Calculated properties

We ran GGA-PBEsol on GaBPAs [R3m] and found that its stiffness matrix element C13 is 43.78 GPa, its stiffness matrix element C33 is 248.3 GPa, its stiffness matrix element C44 is 65.87 GPa, its ν (Hill average) is 0.209, its Vickers hardness (empirical model) is 11.21 GPa and its longitudinal wave speed c_L in a polycrystal is 6.612 km/s. When Sr8TiSb [P4/nmm] (wavelength: 555, thickness: 10) is calculated with r²SCAN, the a* is -5, the b* component in CIE L*a*b* color space is 18, the chroma √(a*² + b*²) is 19, the solar absorptance α_s (flat surface) is 41 %, the visible light transmission (VLT) at 10 nm film thickness is 60 % and the bandwidth of hyperbolic dispersion is 0.00 eV. We ran r²SCAN on Ca3V2Cu2P4 [P-3m1] (remark: The state that began with all its spins parallel has lost its moments, and lies 95 meV per spin above this order in r2SCAN, which is far less than parallel spins do in the model. So its spins don't follow the model, and none of these values can be relied on) and found that its mean-field transition temperature T_MF is 1240 K, its paramagnetic Curie temperature θ_p is -1350 K and its bandwidth of the spin-wave dispersion is 357 meV. When MgPd9Sn2 [P4/mmm] is calculated with r²SCAN, the Fermi-level density of states is 0.63 per eV per atom. When ScTiZn2 [P4/mmm] is calculated with r²SCAN, the formation energy from the elements is -0.31 eV per atom. When KLiPbS2 [C2/m] is calculated with r²SCAN+rVV10 shifted to the HSE06 gap, the refractive index n at 39° from [100] (λ = 589 nm) is 2.37, the real part of the refractive index for E ∥ b at 589 nm is 2.41 and the n at 589 nm along the indicatrix axis 32° from the crystallographic c axis is 2.44. When EuAlTaO5 [C2/c] is calculated with r²SCAN shifted to the HSE06 gap, the n(0) is 2.16, the optical dielectric constant is 4.65, the index of refraction at 589 nm is 2.45, the Δn (long-wavelength limit) is 0.022, the 589 nm birefringence is 0.326 and the direct absorption edge (α = 1 μm⁻¹) is 1.83 eV. Experimentally, CuF2 (P21/c) has a volume of 11.57 Å³/atom (diffraction). We ran HSE06+D3 on monoclinic CuF2 and found that its volume is 11.5 Å³ per atom. When La2B4O9 [P-1] is calculated with r²SCAN, the m_e* is 22.00 mₑ. We ran r²SCAN on V2ZnAl [P4/mmm] and found that its V 3d electron count per atom (filled states) is 4.1, its DOS-weighted average of E − E_F over occupied V 3d states is -1.85 eV, its Zn 3d electron count per atom (filled states) is 9.9, its DOS-weighted average of E − E_F over occupied Zn 3d states is -7.77 eV, its Al 3p electron count per atom (filled states) is 2.8 and its DOS-weighted average of E − E_F over occupied Al 3p states is -3.60 eV. When CsNp(PO4)2 [P-3] is calculated with r²SCAN+U, the E_above_hull is 20 meV/atom and the calculated density is 4.39 g/cm³. When a ThCr2Si2-type NdCo2Si2(001) slab (another termination, nonmagnetic calculation) is calculated with r²SCAN, the vacuum work function is 1.93 eV. We ran r²SCAN on SrLa2Au3 [Cmmm] and found that its second-order elastic constant C44 is 18.7 GPa, its second-order elastic constant C55 is 21.8 GPa and its second-order elastic constant C66 is 23.6 GPa. When Mg2TiIr2 [Cmmm] is calculated with r²SCAN, the theoretical band gap including spin-orbit coupling is 0.00 eV. When Ba3P4(100) on top of ZnSe2(100) is calculated with r²SCAN+rVV10, the closest atomic contact across the interface is 2.34 Å. We ran r²SCAN on RbPaO2S [P4mm] and found that its ab-plane effective electron mass is 12 mₑ and its effective electron mass in the c direction is 6.9 mₑ.